Simulation summary

formula; space group; case; experimental value; theory; remark; static dielectric constant
Cs4BeAs2; R-3m; -; -; GGA-PBEsol; doubtful; 9.3
ZnTiSiO5; Cc; -; -; r2SCAN meta-GGA; -; 14.0
Hf2MoO6; P-1; -; -; r2SCAN+U and HSE06; -; 20.1
AgAl(SO4)2; C2/m; -; -; r2SCAN meta-GGA; -; 7.5
BaSrSi; Pnma; -; -; r2SCAN meta-GGA; -; 26.9
YWO4; C2; -; -; r2SCAN+U and HSE06; -; 21.8
Zn2FeV3O8; R-3m; -; -; r2SCAN+U and HSE06; -; 12.7
Nb3N5; Cmcm; -; -; GGA-PBEsol; doubtful; 61.6
Na2TlBiIBr5; P1; -; -; GGA-PBEsol; -; 12.1
BaSi2O5; Pnma; -; static permittivity 6.7 (polycrystal, 92% dense, Hakki-Coleman resonator); HSE06+D3; -; 7.5
Ba2MgSe2F2; P-4m2; -; -; GGA-PBEsol; -; 10.8
antifluorite dimagnesium carbide; -; +1.5% biaxial strain in the (110) plane; -; r2SCAN meta-GGA; -; 16.0
KAlS2; R-3m; -; -; SOGGA; -; 10.6
B1 lead(II) sulfide; -; -; static permittivity 169 (298 K); r2SCAN and r2SCAN+rVV10; -; 194.0
Li8PbO6; R-3; -; -; r2SCAN meta-GGA; -; 12.0
NiMnIn2O6; P21/c; -; -; r2SCAN+U and PBEsol+U; -; 24.3
Mg8Mn3O11; R-3m; -; -; r2SCAN+U, with HSE06's ε∞; -; 12.5
normal spinel ZFO; -; -; ZnFe2O4 (α): static permittivity 43; r2SCAN+U and HSE06; -; 15.2
orthorhombic barium diphosphate; -; -; Ba2P2O7 (δ): static permittivity 7 (ceramic, microwave frequency); r2SCAN meta-GGA; -; 7.7
CoInTeO6; P312; -; -; r2SCAN+U; -; 10.7
ScInN2; Pmn21; -; -; GGA-PBEsol; -; 12.4
BAsO3; Pna21; -; -; r2SCAN meta-GGA; -; 4.0
KCa2InBr6; R3; -; -; r2SCAN meta-GGA; -; 10.0
MgPb2SSe2; Cmc21; -; -; GGA-PBEsol; doubtful; 53.4
Tb3SbO7; Cmcm; -; -; r2SCAN meta-GGA; -; 30.6
α-zirconium oxyphosphate; C2/m; -; -; r2SCAN meta-GGA; -; 9.7
Sr2SeH2; I4/mmm; +2.25% shear strain between [110] and [001]; -; DFT-LDA; -; 12.1
K2AcAlSe4; P2/m; -; -; GGA-PBEsol; doubtful; 30.1
germanium diselenide; Fdd2; -; -; r2SCAN and r2SCAN+rVV10; -; 8.3
PtSbAs; P213; -; -; r2SCAN meta-GGA; -; 33.1
Ba6SrZr(BO3)6; R-3; -; -; r2SCAN meta-GGA; -; 11.9
iron(III) chloride; P312; -; -; r2SCAN+U+rVV10 and HSE06; -; 8.3